Task: estimate the r²SCAN result for ZrPd7Ge2 [#139].
Answer: energy above the convex hull 27 meV/atom, atomisation energy per atom 4.84 eV/atom, total DOS at the Fermi energy 0.22 per eV per atom, unrenormalised electronic heat capacity coefficient 5.3 mJ/(mol K²) and volumetric mass density 10.04 g/cm3

Task: estimate the r²SCAN+rVV10 result for Sr4Fe3IrSi4 [#6].
Answer: energy above the convex hull 114 meV/atom, atomisation energy per atom 4.51 eV/atom, total DOS at the Fermi energy 0.41 per eV per atom, unrenormalised electronic heat capacity coefficient 11.5 mJ/(mol K²), volumetric mass density 4.79 g/cm3 and DFT+SOC formation energy -0.386 eV/atom

Q: What does r²SCAN give for La2VIr3Ge4 [#115]?
A: The energy above the convex hull is 66 meV/atom, the atomisation energy per atom is 5.72 eV/atom, the total DOS at the Fermi energy is 0.60 per eV per atom, the unrenormalised electronic heat capacity coefficient is 14.2 mJ/(mol K²), the volumetric mass density is 10.41 g/cm3 and the DFT+SOC formation energy is -0.772 eV/atom.

Task: estimate the r²SCAN result for MnGa4 [#229].
Answer: vibrational contribution to the entropy at 50 K 19.0 J/(mol K), vibrational contribution to the entropy at 100 K 59.5 J/(mol K), vibrational contribution to the entropy at 200 K 125.0 J/(mol K), vibrational contribution to the entropy at 298 K 170.0 J/(mol K), vibrational contribution to the entropy at 600 K 254.0 J/(mol K) and vibrational contribution to the entropy at 1000 K 317.0 J/(mol K)

Task: estimate the r²SCAN result for rock-salt strontia (SrO).
Answer: vibrational contribution to the entropy at 50 K 3.6 J/(mol K), vibrational contribution to the entropy at 100 K 14.8 J/(mol K), vibrational contribution to the entropy at 200 K 37.6 J/(mol K), vibrational contribution to the entropy at 298 K 54.4 J/(mol K), vibrational contribution to the entropy at 600 K 87.4 J/(mol K) and vibrational contribution to the entropy at 1000 K 112.4 J/(mol K)
Experiment gives SrO (Fm-3m) a standard entropy of 54.4 J/(mol K) (298 K).

Q: What does r²SCAN give for CeAg2Ge2 [I4/mmm]?
A: The energy above the convex hull is 0.0 meV/atom, the atomisation energy per atom is 3.95 eV/atom, the total DOS at the Fermi energy is 0.28 per eV per atom, the unrenormalised electronic heat capacity coefficient is 3.30 mJ/(mol K²) and the volumetric mass density is 8.12 g/cm3.

Task: estimate the r²SCAN result for La2HfSe5 [#62].
Answer: vibrational contribution to the entropy at 50 K 40.8 J/(mol K), vibrational contribution to the entropy at 100 K 121.6 J/(mol K), vibrational contribution to the entropy at 200 K 239.2 J/(mol K), vibrational contribution to the entropy at 298 K 314.4 J/(mol K), vibrational contribution to the entropy at 600 K 451.2 J/(mol K) and vibrational contribution to the entropy at 1000 K 552.8 J/(mol K)

Q: What does r²SCAN+U give for Bi2NiO6 [#58]?
A: The C_V at 50 K is 28.8 J/(mol K), the C_V at 100 K is 73.8 J/(mol K), the C_V at 200 K is 143.1 J/(mol K), the C_V at 298 K is 178.2 J/(mol K), the C_V at 600 K is 210.6 J/(mol K) and the C_V at 1000 K is 219.6 J/(mol K).

Task: estimate the PET-OMAD-S (machine-learned potential) result for NiAu2Zn [P4/mmm].
Answer: lowest ω_opt(Γ) (< 0 if imaginary) 76.46 cm⁻¹, average linear thermal expansion coefficient at 300 K 13.49 10⁻⁶/K, mode-averaged Grüneisen parameter at T = 300 K 2.301, C_p(300 K) 99.20 J/(mol K) and entropy at 298.15 K 161.76 J/(mol K)

Q: What does r²SCAN give for ZrVMn4 [R3m]?
A: The energy above the convex hull is 141 meV/atom, the atomisation energy per atom is 3.90 eV/atom, the total DOS at the Fermi energy is 0.76 per eV per atom, the unrenormalised electronic heat capacity coefficient is 10.68 mJ/(mol K²) and the volumetric mass density is 6.56 g/cm3.

Task: estimate the r²SCAN result for Ti5C4O [#166].
Answer: energy above the convex hull 38 meV/atom, atomisation energy per atom 7.04 eV/atom, total DOS at the Fermi energy 0.42 per eV per atom, unrenormalised electronic heat capacity coefficient 10.0 mJ/(mol K²) and volumetric mass density 4.99 g/cm3

Q: What does r²SCAN give for Sc2Ir12P7 [#174]?
A: The energy above the convex hull is 60 meV/atom, the atomisation energy per atom is 6.26 eV/atom, the total DOS at the Fermi energy is 0.46 per eV per atom, the unrenormalised electronic heat capacity coefficient is 22.9 mJ/(mol K²), the volumetric mass density is 14.2 g/cm3 and the DFT+SOC formation energy is -0.646 eV/atom.

Q: What does r²SCAN give for LaCu2Zn2 [#139]?
A: The energy above the convex hull is 51 meV/atom, the atomisation energy per atom is 3.17 eV/atom, the total DOS at the Fermi energy is 0.64 per eV per atom, the unrenormalised electronic heat capacity coefficient is 7.50 mJ/(mol K²) and the volumetric mass density is 7.26 g/cm3.

Q: What does r²SCAN+rVV10 give for Rb2In3Br8 [#12]?
A: The energy above the convex hull is 60 meV/atom, the atomisation energy per atom is 2.88 eV/atom, the total DOS at the Fermi energy is 0.18 per eV per atom, the unrenormalised electronic heat capacity coefficient is 5.5 mJ/(mol K²) and the volumetric mass density is 4.40 g/cm3.

Task: estimate the PBEsol+DMFT result for Nb3W5 [#229].
Answer: electronic specific heat coefficient 8.936 mJ/(mol K²)

Task: estimate the r²SCAN result for Sc4IrGa12 [#229].
Answer: energy above the convex hull 14 meV/atom, atomisation energy per atom 3.93 eV/atom, total DOS at the Fermi energy 0.27 per eV per atom, unrenormalised electronic heat capacity coefficient 10.7 mJ/(mol K²), volumetric mass density 6.97 g/cm3 and DFT+SOC formation energy -0.562 eV/atom

Task: estimate the r²SCAN result for YPt5Sb [#123].
Answer: energy above the convex hull 0.0 meV/atom, atomisation energy per atom 5.79 eV/atom, total DOS at the Fermi energy 0.15 per eV per atom, unrenormalised electronic heat capacity coefficient 2.52 mJ/(mol K²), volumetric mass density 15.53 g/cm3 and DFT+SOC formation energy -0.725 eV/atom

Q: What does r²SCAN give for NiRh6Ir5 [#65]?
A: The energy above the convex hull is 23 meV/atom, the atomisation energy per atom is 6.08 eV/atom, the total DOS at the Fermi energy is 1.02 per eV per atom, the unrenormalised electronic heat capacity coefficient is 29.0 mJ/(mol K²), the volumetric mass density is 16.55 g/cm3 and the DFT+SOC formation energy is -0.014 eV/atom.

Task: estimate the PBEsol+DMFT result for NbRu4Al3 [#65].
Answer: electronic specific heat coefficient 8.456 mJ/(mol K²)

Q: What does r²SCAN give for CaRuGe [#129]?
A: The energy above the convex hull is 0.0 meV/atom, the atomisation energy per atom is 4.69 eV/atom, the total DOS at the Fermi energy is 0.33 per eV per atom, the unrenormalised electronic heat capacity coefficient is 2.34 mJ/(mol K²) and the volumetric mass density is 5.74 g/cm3.

Q: What does r²SCAN give for Ti2CuAu [#123]?
A: The energy above the convex hull is 50 meV/atom, the atomisation energy per atom is 4.45 eV/atom, the total DOS at the Fermi energy is 0.73 per eV per atom, the unrenormalised electronic heat capacity coefficient is 6.88 mJ/(mol K²), the volumetric mass density is 9.54 g/cm3 and the DFT+SOC formation energy is -0.303 eV/atom.

Task: estimate the r²SCAN result for schiavinatoite (NbBO4).
Answer: V(300 K) 8.95 Å^3/atom, density at 300 K 5.18 g/cm3, bulk modulus K_0 in the static approximation 273 GPa, inverse compressibility at 0 K 265 GPa, inverse compressibility at 300 K 263 GPa and isobaric heat capacity at 300 K 90.0 J/(mol K)
Experimentally, NbBO4 (I41/amd) has a volume of 8.81 Å³/atom (diffraction) and a density of 5.27 g/cm³ (zircon type, X-ray density).

Q: What does PBEsol+DMFT give for TaVGa2 [#38]?
A: The electronic specific heat coefficient is 3.732 mJ/(mol K²).

Task: estimate the r²SCAN result for MgCoSn4 [#123].
Answer: energy above the convex hull 121 meV/atom, atomisation energy per atom 3.19 eV/atom, total DOS at the Fermi energy 0.50 per eV per atom, unrenormalised electronic heat capacity coefficient 7.08 mJ/(mol K²) and volumetric mass density 6.49 g/cm3